Calculations on LaMgCoAl2 in P4/mmm with r²SCAN yield a bare conduction-electron plasma energy E$_p$ of 2.18 eV, a minimum Drude plasma frequency over polarization directions of 1.61 eV, a lowest bulk plasmon energy of 13.38 eV, a solar absorptance α$_s$ (opaque) of 51 %, a visible light transmission (VLT) through a 10 nm film of 22 % and a spectral extent of optical hyperbolicity of 0.00 eV.
With r²SCAN, we obtain for amorphous Ca50Si50 oxynitride with 36% N (remark: a learned potential made the glass) a static dielectric constant of 11.175.
With r²SCAN, we obtain for CaSc2TiO6 in R3 a maximum phonon wavenumber of 736 cm-1, a maximum ω$_{LO}$(Γ) of 736 cm-1, an average phonon frequency ⟨ω⟩ of 363 cm-1, a Θ$_D$ from the first moment of the phonon DOS of 697 K, a largest phonon band gap of 23 cm-1 and a zero-point energy (ZPE) of 67.5 meV atom⁻¹.
With PBEsol+DMFT, we obtain for VGaO$_2$ in R$\bar{3}$m a largest local d moment surviving at long times in the paramagnet of 1.008 μB, a largest instantaneous d-shell magnetic moment of 1.885 μB and a mass enhancement factor of 2.473.
Calculations on Fr2PbF6 in P-3m1 with r2SCAN shifted to the HSE06 gap yield a n$_o$(589 nm) of 1.60 and a refractive index for 589 nm light polarised parallel to the c-axis of 1.59.
With r²SCAN, we obtain for BaHf(BO$_3$)$_2$ in R$\bar{3}$c a P$_s$ of 0.0 μC cm⁻².
With HSE06+D3, we obtain for W$_{13}$Mo$_{12}$Se$_{24}$S$_{26}$ in P$\bar{6}$ a magnetic moment per atom of 0.00 μB per atom.
With r²SCAN, we obtain for Y$_2$ScRu in Imm2 a ΔH$_f$ of -0.25 eV per atom.
Calculations on Zr$_3$NiPt$_2$Zn$_3$ in P$\bar{6}$2m with r²SCAN yield an unscreened plasma frequency of 3.66 eV, an RMS Fermi velocity of 3.80 ×10⁵ m/s, an interconnect figure of merit ρλ of 15.1 ×10⁻¹⁶ Ω m², a minimum unscreened plasma frequency of 2.90 eV, a highest plasma frequency ω$_p$ in any direction of 4.84 eV and a ρλ product along the best axis of 9.84 ×10⁻¹⁶ Ω m².
With r2SCAN+U, we obtain for Ba$_2$MnF$_6$ in P$\bar{3}$m1 a magnitude of C$_Q$(Mn) of 22.6 MHz, a highest nuclear quadrupole resonance frequency of manganese of 6.79 MHz, a zz component of the F electric-field-gradient tensor in its principal axis system of 2.54 ×10²¹ V/m² and a η of the EFG at F of 0.87.
With r2SCAN+rVV10, we obtain for Pt(CH5N)2(C5H6ON3)2·4H2O in P-1 a bulk elastic modulus of 19 GPa.
With r2SCAN+D3(BJ), we obtain for In2AlAs2Sb in Cm (remark: doubtful: it includes the strain energy of another functional's geometry) a ΔH$_f$ of -0.33 eV per atom.
Calculations on a native Al interstitial (Al$_\text{i}$) in chalcopyrite InAlAs$_2$ with r2SCAN+rVV10 with HSE06 band edges yield a number of unpaired electrons per defect of charge +3 of 0.00, a number of unpaired electrons per defect of charge +2 of 1, a number of unpaired electrons per defect of charge +1 of 0.00 and a number of unpaired electrons per defect of charge 0 of 1.
Calculations on RbKCeBr$_6$ in P$\bar{3}$1c with HSE yield a calculated energy gap of 2.62 eV.
Calculations on zincblende boron monophosphide in F$\bar{4}$3m (under uniaxial strain of -3.6% in the [001] direction) with GGA-PBEsol (remark: without LO-TO splitting) yield a highest Γ-point phonon frequency of 827 cm-1. Measurements on unstrained BP (zinc blende, F-43m) find a highest zone-centre phonon of 794 cm⁻¹ (300 K, Raman scattering).
With r²SCAN, we obtain for MgNbPd$_2$ in P4/mmm an ε$_1$ at 633 nm of -9.2 and an imaginary part of the dielectric function at 633 nm of 19.